Computed values

formula	symmetry	case	method	atomic volume [Å^3/atom]	experiment
monoclinic Sr₂Y₄Cu₂Fe₂O₁₃	C2/c	-	r²SCAN+U	13	-
cubic Ba₂LaRhO₆	Fm-3m	-	DFT-r2SCAN	16	-
tetragonal scandium niobate	I4₁/a	-	DFT-HSE06	11	-
triclinic C₁₂H₁₄N₂O	P-1	-	r²SCAN+rVV10	9	-
monoclinic strontium peroxide	C2/c	-1.5% biaxial strain in the (001) plane	DFT-PBEsol	15	unstrained SrO2 (I4/mmm): volume 13.76 Å³/atom (diffraction)
orthorhombic TiTaCo₄Ni₂	Pmm2	-	PET-OMat-S (machine-learned potential)	12	-
orthorhombic iron diboride	Pnma	at 20 GPa	DFT-r2SCAN	7	FeB2 (P6/mmm) at ambient pressure: volume 8.12 Å³/atom (diffraction)
hexagonal Y₄C₂SbAs	P-6m2	-	DFT-PBEsol	21	-
monoclinic In₃GaAlAs₅	Cm	at 4 GPa	DFT-PBEsol	24	-
tetragonal Ag₄Cl₃Br	I-42m	-0.75% uniaxial strain along [001]	GFN1-xTB (tight binding)	29	-
cubic sodium bismuthide	-	-	r²SCAN+rVV10	27	-
Fe3CoGe4	R3	-	DFT-r2SCAN	13	-
orthorhombic Sr₃GeS₄	Pmn2₁	-	r²SCAN+rVV10	26	-
Ba2SrLa3Ca6	I4mm	-	HISS	48	-
orthorhombic barium titanium sulfide	Cmmm	-	r²SCAN+SOC	23	BaTiS3 (P63/mmc): volume 22.92 Å³/atom (diffraction)
tetragonal Ca₆MgCd₃Ga₂	I4mm	-	DFT (LDA)	25	-